First-principles data

| Formula | Space group | System | Functional | Average volume per atom [Å^3/atom] | experiment |
|---|---|---|---|---|---|
| Ag2PdF3Br | No. 38 | - | DFT-r2SCAN | 18 | - |
| HfBi2 | No. 129 | - | DFT-r2SCAN | 27 | - |
| NiAlGe | No. 216 | at 4 GPa | N12 | 14 | - |
| La7Ga3N2 | Cmmm | - | DFT-r2SCAN | 26 | - |
| Ti3Hg3B4 | No. 164 | - | DFT-r2SCAN | 13 | - |
| Zr2BC | Cmcm | - | DFT-r2SCAN | 14 | - |
| Na2TeO4 | No. 121 | - | DFT (LDA) | 18 | Na2TeO4 (Pbcn): volume = 13.22 Å³/atom (diffraction) |
| Sc2ZrRu3 | No. 164 | - | DFT-r2SCAN | 17 | - |
| TaCr2B4 | No. 71 | - | DFT-r2SCAN | 9 | - |
| LiCo2Ge | No. 225 | - | DFT-HSE06 | 10 | volume = 11.41 Å³/atom (diffraction) |
| CaCu2S2 | No. 164 | - | DFT-r2SCAN | 17 | - |
| HfAl2Si | No. 63 | - | DFT-r2SCAN | 16 | - |
| Nb12In3Ga | No. 47 | - | DFT-r2SCAN | 18 | - |
| Nb0.75Mo2.25B2 | No. 127 | random solid solution | DFT-r2SCAN | 12 | - |
| TaNb3AsP3 | No. 8 | - | PET-MAD-S 1.6 (machine-learned potential) | 16 | - |
| Hg5Tl2Te | No. 8 | - | DFT-r2SCAN | 31 | - |
| Y3Zr3NiSb2 | No. 189 | - | DFT-PBEsol | 23 | - |
| Sb4Si3O12 | No. 5 | - | DFT-r2SCAN | 17 | - |
| chalcopyrite ZnSnN2 | - | at 5 GPa | DFT-PBEsol | 13 | - |
| C12H10Cl2N2 | P21/c | - | r2SCAN+rVV10 | 10 | - |
| Na2ZnGeO4 | No. 82 | - | DFT-r2SCAN | 13 | Na2ZnGeO4 (Pc): volume = 13.26 Å³/atom (diffraction) |
| ScPd5Al4 | No. 123 | - | DFT-r2SCAN | 15 | - |
| SnAuAgIn | No. 119 | - | DFT-PBEsol | 20 | - |
| Zr9Mo4Co | No. 194 | - | DFT-r2SCAN | 20 | - |
| CaFeN3 | Pmma | - | DFT-r2SCAN | 14 | - |
| CuNpF6 | No. 2 | - | r2SCAN+U | 15 | - |
| Nb3In | Pm-3n | - | DFT-r2SCAN | 19 | volume = 18.64 Å³/atom (diffraction) |
| BaSr3Zn3 | No. 166 | - | DFT-r2SCAN | 40 | - |
| Y2BiSb | No. 166 | - | r2SCAN+rVV10 | 30 | - |
| MnFeNiSi | F-43m | - | DFT-r2SCAN | 11 | - |
| Pb3Ga2Cl8 | No. 12 | - | r2SCAN+rVV10 | 32 | - |
| V7Ir6 | No. 166 | - | DFT-r2SCAN | 15 | - |